Simulation summary

r2SCAN gives LaAgIn2 (space group Cmcm, #63) a spectral width of the indefinite-permittivity range of 0.00 eV and a mean imaginary part of the interband dielectric function from 800 to 2500 nm of 23.
r2SCAN gives Mg4(CN2)N2 (space group Pnma, #62) a principal EFG component Vzz at the C site of -4.14 ×10²¹ V/m² and an EFG asymmetry parameter η at the C site of 0.09.
r2SCAN gives ZrTa2B4 (space group Immm) a calculated density of 10.91 g/cm3, an E_compound − E_competing phases of 28 meV/atom, a cohesive energy of the solid of 7.56 eV/atom and a D(EF) of 0.14 per eV per atom.
r2SCAN gives Zr2NiSb (space group P21/m, #11) a n(Zr 4d) per atom summed over filled states of 3.1, a centre of gravity of the occupied Zr 4d states with respect to the Fermi energy of -1.98 eV, a n(Ni 3d) per atom summed over filled states of 8.8, a centre of gravity of the occupied Ni 3d states with respect to the Fermi energy of -2.25 eV, a n(Sb 5s) per atom summed over filled states of 1.5 and a centre of gravity of the occupied Sb 5s states with respect to the Fermi energy of -10.43 eV.
r2SCAN+U predicts that NiGaAlO4 (space group Imma, #74) (at 600 K) has a wavenumber below which vibrational modes carry 50% of the heat current of 94 cm⁻¹ and a wavenumber below which vibrational modes carry 90% of the heat current of 259 cm⁻¹.
PET-OMat-S (machine-learned potential) gives ordered CuTe0.5Se1.5 (space group Cc, #9) a volume of 23.7 A^3/atom.
HSE06 gives the (0 1 0) orthorhombic perovskite KNbO3 surface (terminated by half a layer of O over KNbO, from the bulk band edges) a surface ionization potential (IP) of 7.54 eV.
LDA gives perovskite Ti3AlC a softest optical mode frequency at q = 0 (negative if unstable) of 226.3 cm⁻¹.
r2SCAN gives BaCa6O(AsO4)4 (space group R-3m, #166) a volume of 14.1 A^3/atom.
r2SCAN+D4 predicts that hcp Hf (space group P63/mmc) has a C33 of 205 GPa, a C44 of 61.1 GPa and a C66 of 60.3 GPa. Experimentally, it has a C33 of 196.9 GPa (α, hcp, single crystal, 298 K, adiabatic), a C44 of 55.7 GPa (single crystal, 300 K) and a C66 of 51.9 GPa (hexagonal, single crystal, 298 K).
r2SCAN predicts that Rh2CuZn (space group C2/m, #12) has an ε2^inter(3 eV) of 12 and an ε2^inter(5 eV) of 5.9.
r2SCAN predicts that NaPtIO6 (space group P-31c, #163) has a distance to the convex hull of 0.0 meV/atom, a cohesive energy of the solid of 3.54 eV/atom, a calculated density of 6.22 g/cm3 and a formation energy with SOC of -0.757 eV/atom.